Computed values

[HSE06] Li3B3Te2O12 in Ia-3d: calculated minimum direct band gap = 5.18 eV
[HSE06] CsCuNpSe3 in Cmcm: calculated minimum direct band gap = 2.02 eV
[HSE06] K2SrOsO5 in Immm: calculated minimum direct band gap = 1.37 eV
[r²SCAN+U] FeSi2O5 in Cccm: calculated minimum direct band gap = 3.18 eV
[LDA] orpiment (arsenic trisulfide): calculated minimum direct band gap = 1.52 eV [lab value: As2S3 (phase not stated): smallest direct gap 2.9 eV (single crystal, optical absorption and reflectivity)]
[r²SCAN+rVV10] ZnRuCl6 in C2/m: calculated minimum direct band gap = 0.77 eV
[HSE06] SnGeS2 in Pmn21: calculated minimum direct band gap = 1.80 eV, calculated band gap with SOC = 1.26 eV, calculated minimum direct band gap with spin-orbit coupling = 1.79 eV
[HSE06] CsLa(CO3)2 in C2/c: calculated minimum direct band gap = 6.08 eV, calculated band gap with SOC = 6.08 eV
[HSE06] BaAl2Sb2O7 in R32: calculated minimum direct band gap = 4.71 eV, calculated band gap with SOC = 4.37 eV
[HSE06] RbKF2 in R-3m: calculated minimum direct band gap = 7.97 eV, calculated band gap with SOC = 7.93 eV
[HSE06] FeRhNbO6 in P42nm: calculated minimum direct band gap = 1.55 eV
[GW (G0W0 from r²SCAN)] Hf3SiO8 in P-43m: calculated minimum direct band gap = 6.62 eV, quasiparticle renormalization factor Z at the VBM = 0.79, quasi-particle pole strength at the conduction band bottom = 0.83, calculated band gap with SOC = 6.57 eV, calculated minimum direct band gap with spin-orbit coupling = 6.61 eV
[HSE06] C12H14ClN3 in P-1: calculated minimum direct band gap = 2.47 eV, calculated band gap with SOC = 2.46 eV
[HSE06] antimony telluride (Sb2Te3) in Fdd2: calculated minimum direct band gap = 0.34 eV, calculated band gap with SOC = 0.00 eV [lab value: Sb2Te3 (tetradymite, R-3m): band gap 0.3 eV (298 K)]
[HSE06] La3Al5S12 in Ia-3d: calculated minimum direct band gap = 2.95 eV, calculated band gap with SOC = 2.92 eV
[HSE06] CsCeFeS3 in P21/m: calculated minimum direct band gap = 2.34 eV
[HSE06] Cs2B12H12 in Fm-3: calculated minimum direct band gap = 6.47 eV, calculated band gap with SOC = 6.47 eV
[HSE06] ZnF2·4H2O in Pca21: calculated minimum direct band gap = 7.17 eV, calculated band gap with SOC = 7.12 eV
[HSE06] wurtzite InSb in P63mc: calculated minimum direct band gap = 0.37 eV [lab value: InSb (cubic, F-43m): band gap 0.18 eV (300 K)]
[HSE06] Cs2Zn3GeP4 in C222: calculated minimum direct band gap = 0.73 eV, calculated band gap with SOC = 0.70 eV, calculated minimum direct band gap with spin-orbit coupling = 0.70 eV
[HSE06] Yb(OH)2Cl in P21/m: calculated minimum direct band gap = 4.04 eV
[HSE06] Rb2MgHf2O6 in R-3: calculated minimum direct band gap = 5.67 eV, calculated band gap with SOC = 5.61 eV, calculated minimum direct band gap with spin-orbit coupling = 5.61 eV
[HSE06] BeCdSi2P4 in I-4: calculated minimum direct band gap = 2.07 eV, calculated band gap with SOC = 2.02 eV
[HSE06] perovskite gadolinium orthogallate: calculated minimum direct band gap = 5.73 eV, calculated band gap with SOC = 5.71 eV
[HSE06] RbCa2Br5 in Immm: calculated minimum direct band gap = 5.08 eV, calculated band gap with SOC = 4.99 eV
[HSE06] Ca6InN5 in P63/mcm: calculated minimum direct band gap = 1.52 eV, calculated band gap with SOC = 1.51 eV
[HSE06] iron(II) thiocyanate (Fe(SCN)2) in C2/m: calculated minimum direct band gap = 3.35 eV
[HSE06] GdBiV2O8 in I-4m2: calculated minimum direct band gap = 4.60 eV, density = 5.89 g/cc, energy relative to competing phases = 2 meV atom⁻¹ [lab value: GdBiV2O8 (alloy, I41/amd): band gap 2.6 eV (diffuse reflectance)]
[HSE06] V2MoO8 in C2/m: calculated minimum direct band gap = 1.81 eV, calculated band gap with SOC = 0.83 eV
[HSE06] PrNd2Pm3N6 in C2/m (remark: 4f levels left out): calculated minimum direct band gap = 0.73 eV
[HSE06] bismuth oxyselenide (Bi2O2Se) in I4/mmm: calculated minimum direct band gap = 2.13 eV
[r²SCAN+U] Ba3FeSbO7 in I4mm: calculated minimum direct band gap = 1.97 eV, calculated band gap with SOC = 1.63 eV